Calculated properties

| compound | space group | system | functional | remark | result | measured |
|---|---|---|---|---|---|---|
| CaYPS | R3m | - | PET-OMat-S (machine-learned potential) | - | formation enthalpy -1.8 eV atom⁻¹ | - |
| Ag2Ga3Sn | Cmcm | - | DFT-r2SCAN | - | average Bader charge of Ag -0.28 e; average Bader charge of Ga 0.11 e; average Bader charge of Sn 0.21 e | - |
| La$_{3}$CrC$_{3}$ | Cmcm | - | DFT-r2SCAN | - | V$_{zz}$ at the Cr nucleus 10.0 ×10²¹ V/m²; asymmetry parameter of the electric field gradient at Cr 0.65; absolute value of eQV_zz/h at the chromium nucleus 36.3 MHz; highest pure quadrupole resonance frequency of chromium 19.4 MHz | - |
| Y$_{3}$CrS$_{6}$ | Pnnm | at T = 600 K | DFT-r2SCAN | - | κ$_{L}$ along a in a single 100 nm grain 0.89 W/m-K; lattice contribution to the thermal conductivity along b within one grain of size 100 nm 1.1 W/m-K; intragranular κ$_{lat}$ along the c axis (grain size 100 nm) 2.3 W/m-K | - |
| Na$_{3}$Mn$_{2}$HfS$_{6}$ | C2/m | - | DFT-r2SCAN | - | formation enthalpy -1.4 eV atom⁻¹ | - |
| FeAl | P4/mmm | - | DFT-r2SCAN | - | stiffness matrix element C$_{11}$ 114 GPa; stiffness matrix element C$_{12}$ 100 GPa; stiffness matrix element C$_{13}$ 86.5 GPa; stiffness matrix element C$_{33}$ 271 GPa; stiffness matrix element C$_{44}$ 108 GPa; stiffness matrix element C$_{66}$ 146 GPa | - |
| K5PtO2Te | P4/mmm | - | r2SCAN+rVV10 | - | valence-band separation E$_{v1}$ − E$_{v2}$ within the VBM spin channel 0.25 eV | - |
| V3CAs | Cmcm | - | DFT-r2SCAN | - | bulk modulus B 201 GPa | - |
| Tl2SrSnCl6 | R3 | - | r2SCAN + SOC | - | spin-orbit-induced spin splitting in the valence band 0.00 meV; spin splitting Δ$_{CB}$ 28 meV; CB spin-splitting coefficient α 0.21 eV Å | - |
| MgY2Cu2 | P4/mbm | - | PET-OMat-S (machine-learned potential) | - | average volume per atom 22 A^3/atom | volume = 21.76 Å³/atom (diffraction) |
| CaZnF$_{5}$ | C2/c | - | DFT-r2SCAN | - | Fermi-level density of states 0.23 per eV per atom | - |
| rhombohedral K$_{2}$Sn$_{2}$O$_{3}$ (01$\bar{1}$2) | R$\bar{3}$m | terminated by half a plane of K$_{2}$O over Sn$_{2}$O$_{2}$, from the bulk band edges | DFT-HSE06 | - | surface electron affinity 0.9 eV | - |
| WIr$_{7}$ | Fm$\bar{3}$m | - | DFT-r2SCAN | - | formation enthalpy -0.1 eV atom⁻¹ | - |
| TaFe$_{5}$ | Cmmm | - | DFT-r2SCAN | - | total magnetic moment per atom 1.8 μB per atom | - |
| amorphous Ti43Nb38Ge19 oxide | - | - | r2SCAN+rVV10 | a learned potential made the glass | gravimetric density 4.156 g cm⁻³; Young's modulus (Y) 82.612 GPa; ⟨CN_cation⟩ 5.280; average nearest-neighbor bond length 1.916 Å; energy of formation from the elements -2.811 eV atom⁻¹ | - |
| Cs$_{2}$BaInBi$_{2}$ | Pmc2$_{1}$ | - | r2SCAN+rVV10 | - | absolute value of eQV_zz/h at the indium nucleus 114 MHz; highest pure quadrupole resonance frequency of indium 18.9 MHz | - |
| rhombohedral BiAlO3 | R3c | interstitial H, in the growth that favours it most | r2SCAN with HSE06 band edges | - | charge-state +1 formation energy (E$_{F}$ at the VB maximum) -1.10 eV; charge-state -1 formation energy (E$_{F}$ at the VB maximum) 6.55 eV | - |
| SrSi$_{7}$P$_{10}$ | P1 | P interstitial ($\mathrm{P_{i}}$) | r2SCAN with HSE06 band edges | further charges may be stable | zero-phonon line for electron capture in charge state +2 1.07 eV; Franck–Condon shift for electron capture at charge +2 0.39 eV; ⟨ħω⟩ (e⁻ capture, initial q = +2) 32 meV; lower bound on the Huang–Rhys factor S for electron capture in charge state +2 12.1; classical activation energy for non-radiative electron capture by a centre of charge +2 0.30 eV; vertical emission energy for radiative electron capture by the +2 state 0.68 eV | - |
| Immm K2PtS2(011) on P63/mmc WS2(0001) | - | - | r2SCAN+rVV10 | - | interface separation energy 0.38 J m-2; minimum distance across the interface d$_{min}$ 3.22 Å; interfacial dipole -1.19 eV | - |
| Au3P11 | Cm | at 300 K | DFT-r2SCAN | - | frequency at which the normalised accumulated lattice thermal conductivity reaches 50% 138 1/cm; frequency at which the normalised accumulated lattice thermal conductivity reaches 90% 252 1/cm | - |
| PtCoO$_{2}$(01$\bar{1}$2)/LiRhO$_{2}$(10$\bar{1}$4) | - | - | r2SCAN+rVV10 with HSE06 band edges | this method failed a lab check: a barrier's change between two metals on one substrate | n-type barrier height 1.91 eV; p-type barrier height 1.47 eV | - |
| Ti$_{2}$Cu$_{3}$–SiGe(100) interface | - | - | r2SCAN with HSE06 band edges | this method failed its lab check | n-type barrier height 0.63 eV; p-type barrier height 0.40 eV | - |
| BeS | P63mc | - | GW (G₀W₀@r2SCAN) | - | computed electronic band gap 5.0 eV | BeS (F-43m): band gap = 5.5 eV |
| AgZnGaS3 | Cm | Zn on Ga's site | r2SCAN with HSE06 band edges | further charges may be stable | number of unpaired electrons per defect of charge 0 1; number of unpaired electrons per defect of charge -1 0.00 | - |